Simulation summary

Formula  Space group  Case  experiment  Method  Result
NbPTa  Pnma  -  -  r²SCAN  unscreened plasma energy of the conduction electrons 4.22 eV; lowest unscreened intraband plasma energy over electric-field directions 3.81 eV; lowest plasmon frequency 21.67 eV; LSPR quality factor −ε′/ε″ (λ = 633 nm) 0.02; solar absorptance at zero transmittance 38 %; light transmittance τ$_v$ of a 10 nm layer 20 %
2H-gallium monophosphide  -  +1.5% biaxial strain in the (11-20) plane  unstrained GaP (F-43m): volume = 20.24 Å³/atom (diffraction)  PET-MAD-S 1.6 (machine-learned potential)  cell volume per atom 20.7 A^3/atom